Simulation summary

- SnMoS4 (space group P2/m): LDA computed band gap 0.0 eV
- Li2LaTbO2Se2 (space group P4mm): HSE (remark: 4f levels left out) computed band gap 3.5 eV
- LaFI2, nanosheet, 2L, parallel orientation, I eclipsing I: HSE12 computed band gap 4.1 eV
- monoclinic Ba2BiTaO6, +2% (100) biaxial strain: optB88-vdW computed band gap 2.5 eV; vs experiment: Ba2BiTaO6 (R-3): band gap = 3.2 eV (film, 40 nm, optical absorption)
- ordered Sn2.5Si1.5Pb (space group R3m), at the lattice parameters of Sn5Ge2Si3: GGA-PBEsol computed band gap 0.0 eV
- TeSO (space group P-1): r²SCAN computed band gap 0.7 eV
- CrPS (space group P213): HSE computed band gap 2.2 eV
- Li2V(CO3)(PO4) (space group P2_1): r²SCAN+U computed band gap 1.8 eV
- Sr4CuZnW2O12 (space group P4/m): HSE computed band gap 3.0 eV
- Hf4Co4Ge7 (space group I4/mmm): r²SCAN computed band gap 0.0 eV
- C7H4CoO2S (space group C2/c): HSE computed band gap 3.1 eV
- RbTl2LaCl6 (space group R3): HSE computed band gap 5.2 eV
- NdCuO2 (space group R-3m): HSE (remark: 4f levels left out) computed band gap 3.8 eV; vs experiment: optical gap = 3.14 eV (powder)
- InAl2NAs2 (space group P3m1), +1.5% (0001) biaxial strain: LDA computed band gap 0.0 eV
- Al3InPAsSb2 (space group Amm2), on the lattice of Al3GaPAsSb2: HISS computed band gap 1.5 eV
- BaAl2O(BO3)2 (space group R32): r²SCAN computed band gap 5.3 eV; vs experiment: optical gap = 6.19 eV
- RbCuS (space group Pnma): HSE computed band gap 3.0 eV
- LaAlTe2 (space group P1): PBEsol+SOC computed band gap 0.2 eV
- CuMn3Sn2S8 (space group R3m): HSE computed band gap 0.0 eV
- Gd3AlVS7 (space group P6_3): HSE computed band gap 2.4 eV
- C32H30Mn2N2O10 (space group P-1): r²SCAN+rVV10 computed band gap 1.0 eV
- KAl2Br7 (space group P2_1/c): HSE computed band gap 5.4 eV
- MgSn2O2(PO4)2 (space group Fdd2): r²SCAN computed band gap 3.6 eV
- Ge3Si (space group Pmc21): DD-RSH-CAM with spin-orbit coupling computed band gap 0.5 eV